[WC] Mg-Sc-Cu-Zn compound MgScCuZn (#216): ΔH_f = -0.27 eV atom⁻¹
[r2SCAN meta-GGA] K-type europium disilicate: effective mass of holes at 2° to the a-axis = 2.2 mₑ, effective hole mass parallel to b = 9.4 mₑ, hole effective mass at 2° from the c* axis = 9.5 mₑ
[r2SCAN meta-GGA] Mg-Zn-Ga compound MgZn4Ga (#216): Re ε_r at 633 nm wavelength = -43, Im(ε) at 633 nm = 21
[r2SCAN meta-GGA] Na3CrV2Se6 (C2/m): ΔE_hull = 3 meV/atom, E_coh = 3.73 eV atom⁻¹, ρ = 4.61 g/cm^3
[PBEsol, on the structure from r2SCAN+U, of the electrons alone, at long wavelengths] MgFeP2O7 (#2): PBEsol refractive index = 1.852
[r2SCAN meta-GGA] gadolinium niobate (GdNbO4) (#13): first-neighbor distance r(Nb–O) = 1.86 Å, first-neighbor distance r(Gd–O) = 2.34 Å
[HSE06 hybrid DFT] SrCu2O2 (strontium copper oxide) (#71): computed electronic band gap = 2.57 eV; vs experiment: SrCu2O2 (I41/amd): band gap 3.34 eV (polycrystal, spectroscopic ellipsometry)
[HSE06 hybrid DFT] ordered Cd0.8Zn0.2Se (#82), -3.6% isotropic strain within the (001) plane: computed direct band gap = 1.566 eV, directional harmonic mean hole mass ⟨1/m_h*⟩⁻¹ = 0.264 mₑ, energy relative to the unstrained structure = 13.08 meV/atom, mean in-plane stress σ_∥ (positive = tensile) = -2.059 GPa
[OFR2] TiNb2V (F-43m): ΔH_f = 0.09 eV atom⁻¹
[r2SCAN meta-GGA] Mg14CrSb (P-6m2): ΔH_f = 0.00 eV atom⁻¹
[r2SCAN meta-GGA] Al2RuO6 (aluminum ruthenium oxide) (#113): ρ = 4.85 g/cm^3, ΔE vs. competing phases = 108 meV/atom, E_coh = 5.53 eV atom⁻¹, N(E_F) = 0.22 per eV per atom
[r2SCAN meta-GGA] Th-Mg-Ru-Tl compound Th2MgRuTl (#11): volume-normalised absorption cross-section of a small spherical particle in water over 400–700 nm = 14 μm²/μm³, volume-normalised absorption cross-section of a small spherical particle in water over 700–1350 nm = 4.1 μm²/μm³
[CHGNet 0.3.0+D3(BJ) (machine-learned potential)] zinc oxide (ZnO) (#156): softest optical mode frequency at q = 0 (negative if unstable) = 26.32 1/cm
[r2SCAN meta-GGA] Mn-Pd-Pt compound MnPd3Pt2 (#65): D(E_F) = 0.90 per eV per atom
[r2SCAN meta-GGA] Bi12SnO20 (I23), (110) surface, ending in half a plane of Bi over 3 O, from the bulk band edges: surface ionization energy = 5.69 eV
[r2SCAN meta-GGA] CuMnHfS4 (copper manganese hafnium sulfide) (#74): abs(m_spin) on Mn (SOC) = 3.77 μB
[r2SCAN+U] KBaFeF6 (P312): ΔE_hull = 70 meV/atom, ρ = 3.54 g/cm^3
[rev-vdW-DF2] Ta5Si (tantalum silicide) (#65): density of states within about 0.2 eV of the Fermi energy = 0.753 states/eV per atom
[DFT-LDA] PbIr2S6 (P-31m): density of states within about 0.2 eV of the Fermi energy = 1.020 states/eV per atom
[r2SCAN meta-GGA] Mg-Ni-Al compound MgNi2Al (#225): spectral position of the reflectivity minimum = 480 nm, dip reflectivity R_dip = 40 %
[r2SCAN meta-GGA] La-Au-Zn-Al compound LaAuZnAl2 (#119): average La Bader charge = 1.50 e, average Au Bader charge = -2.17 e, average Zn Bader charge = -0.75 e, average Al Bader charge = 0.71 e
[r2SCAN+rVV10] ordered Ba0.5Sr0.5Cu (#164): layer strain upon isolation from the bulk = -0.4 %, center-to-center distance between adjacent layers in the bulk = 8.01 Å, shortest interatomic distance between layers = 4.48 Å
[r2SCAN+rVV10] Pd2InF8 (palladium indium fluoride) (#12): zz component of the In electric-field-gradient tensor in its principal axis system = -2.80 ×10²¹ V/m², electric field gradient asymmetry η at the indium nucleus = 0.53, In quadrupolar coupling constant C_Q (absolute value) = 52.3 MHz, highest NQR transition frequency for In = 8.51 MHz
[r2SCAN meta-GGA] Sr-Ga-Al compound SrGa4Al2 (#71): D(E_F) = 0.29 per eV per atom
[r2SCAN meta-GGA] Hf5Te4 (hafnium telluride) (#87): shear elastic modulus = 37.5 GPa, Young's modulus of elasticity = 97.7 GPa, Poisson's ratio = 0.30, ρ = 10.7 g/cm^3, hydrostatic bulk modulus = 83.2 GPa, A_U = 0.67
[DFT (PBEsol)] LaSc3P4 (lanthanum scandium phosphide) (#65): density of states within about 0.4 eV of the Fermi energy = 0.168 states/eV per atom
[r2SCAN meta-GGA] U-Fe-Al compound UFe4Al8 (#139): Re ε_r at 633 nm wavelength = -0.23, Im(ε) at 633 nm = 24
[r2SCAN with HSE06 band edges] Zn3Se2S (Cc), Cr on Zn's site, site 4a at 0.02 0.42 0.01, in the growth that favours it most: ΔE_f(q = +2) with the Fermi energy at the VBM = 0.01 eV, ΔE_f(q = +1) with the Fermi energy at the VBM = 0.06 eV, ΔE_f(q = 0) with the Fermi energy at the VBM = 0.96 eV, ΔE_f(q = -1) with the Fermi energy at the VBM = 3.15 eV
[r2SCAN+rVV10] Sn2SiF8 (#12): valence band DOS mass = 9.5 mₑ, effective density of states for holes at T = 300 K = 7.3e+20 cm⁻³, energy separation ΔE to the next valence band = 0.31 eV
[r2SCAN meta-GGA] SrPuIrO6 (strontium plutonium iridium oxide) (#163): first-neighbor distance r(Ir–O) = 1.97 Å, first-neighbor distance r(Pu–O) = 2.14 Å, first-neighbor distance r(Sr–O) = 2.53 Å
[DFT (PBEsol)] Ba-Pt-Cu compound BaPtCu (#187), neutral antisite Pt on the Cu sublattice (Pt_Cu), supercell size: 24 atoms: density of states within about 0.4 eV of the Fermi energy = 0.436 states/eV per atom
[r2SCAN meta-GGA] Sc-Pd compound Sc3Pd5 (#65): unscreened Drude ħω_p = 3.70 eV, lowest bare plasma energy over all polarisations = 3.40 eV, lowest plasmon frequency = 10.59 eV, α_s (opaque sample) = 45 %, luminous transmittance of a 10 nm thick film = 27 %, width of the hyperbolic region = 0.00 eV